We ran DFT-r2SCAN on KCuAl2Se4 in I-4 and found that its ΔEf is -0.89 eV per atom.
When Zn3GeN in Pm-3m is calculated with N12, the ΔEf is 0.38 eV per atom.
We ran DFT-r2SCAN on Ti2PdAg in Fm-3m and found that its ΔEf is -0.17 eV per atom.
When ZrTiS4 in C2/m is calculated with r²SCAN+rVV10, the ΔEf is -1.63 eV per atom.
When GaZr6N4 in Cmcm is calculated with DFT-r2SCAN, the ΔEf is -1.56 eV per atom.
We ran DFT-r2SCAN on Mn3Co4As4 in R3m and found that its ΔEf is -0.14 eV per atom.
When ordered Hg0.5Zn0.5Se in P3m1 is calculated with DFT-r2SCAN, the ΔEf is -0.51 eV per atom.
When pyrite palladium pernitride in Pa-3 is calculated with vdW-DF-C09 (remark: doubtful: it includes the strain energy of another functional's geometry), the ΔEf is 0.05 eV per atom.
We ran r²SCAN+rVV10 on Cs2Na4Zn2O5 in P42/mnm and found that its ΔEf is -1.48 eV per atom.
When NiTeSe5 in P1 is calculated with r²SCAN+rVV10, the ΔEf is -0.11 eV per atom.
We ran DFT-r2SCAN on MnPt2 in I41/amd and found that its ΔEf is -0.60 eV per atom.
When ZnTiH6 in Fm-3m is calculated with RPA@r²SCAN (remark: doubtful: it includes the strain energy of another functional's geometry), the ΔEf is 0.37 eV per atom.
When LaNi4Sn12 in Im-3 is calculated with DFT-r2SCAN, the ΔEf is -0.21 eV per atom.
We ran r²SCAN+U on Ag3PuF8 in C2/m and found that its ΔEf is -2.35 eV per atom.
We ran DFT-r2SCAN on LaSiO3F in P-62c and found that its ΔEf is -3.64 eV per atom.
When ordered PbGe0.4Si0.6 in Imm2 is calculated with rev-vdW-DF2 (remark: doubtful: it includes the strain energy of another functional's geometry), the ΔEf is 0.34 eV per atom.
We ran DFT-r2SCAN on Li5IrZn2 in R-3m and found that its ΔEf is -0.18 eV per atom.
When Lu6Al2CO in P4/mmm (superlattice with 1/1 periodicity) is calculated with SevenNet-l3i5 (machine-learned potential), the ΔEf is -0.95 eV per atom.
We ran DFT-r2SCAN on Ca2Cu3Zn2 in C2/m and found that its ΔEf is -0.16 eV per atom.
When YScPdAu in Amm2 is calculated with DFT-r2SCAN, the ΔEf is -0.88 eV per atom.
We ran DFT-r2SCAN on strontium peroxide in Immm and found that its ΔEf is -2.08 eV per atom. Experiment gives SrO2 (I4/mmm) a formation enthalpy of -641.42 kJ/mol (298 K).
When sodium magnesium fluoride in Pnma is calculated with rVV10, the ΔEf is -3.41 eV per atom. Experimentally, it has a formation enthalpy of -1716 kJ/mol (298 K).
When CuCd in Pnma is calculated with DFT-r2SCAN, the ΔEf is 0.07 eV per atom.
We ran DFT-r2SCAN on MgZr2Ga2 in P4/mbm and found that its ΔEf is -0.57 eV per atom.